Simulation summary

DFT (r2SCAN) predicts that AlFe₂Si (Fm3̄m) has a bare conduction-electron plasma energy Ep of 5.32 eV, a lowest volume plasmon energy Ep of 23.66 eV, a solar absorptivity of the opaque material of 49 %, a visible transmittance T_vis at a film thickness of 10 nm of 26 % and an average interband contribution to Im(ε) in the 800–2500 nm range of 5.1. r2SCAN+U+rVV10 gives VFr₂I₆ (R3̄m) a bare conduction-electron plasma energy Ep of 1.43 eV, a smallest principal value of unscreened ħω_p of 1.38 eV, a lowest volume plasmon energy Ep of 0.88 eV, a transparency bandwidth above the plasmon resonance of 0.35 eV, a solar absorptivity of the opaque material of 84 % and a visible transmittance T_vis at a film thickness of 10 nm of 89 %. DFT (r2SCAN) predicts that fluorite-type nickel disilicide has a bare conduction-electron plasma energy Ep of 5.37 eV, a lowest volume plasmon energy Ep of 20.03 eV, a solar absorptivity of the opaque material of 47 %, a visible transmittance T_vis at a film thickness of 10 nm of 26 % and an average interband contribution to Im(ε) in the 800–2500 nm range of 19. When NiSi2 (Fm-3m) is measured, the plasma energy is 4.6 eV. DFT (r2SCAN) gives ZnMoTiHf (P4mm) a bare conduction-electron plasma energy Ep of 4.49 eV, a smallest principal value of unscreened ħω_p of 3.70 eV, a lowest volume plasmon energy Ep of 18.09 eV, a solar absorptivity of the opaque material of 44 %, a visible transmittance T_vis at a film thickness of 10 nm of 25 % and a width of the hyperbolic region of 0.00 eV.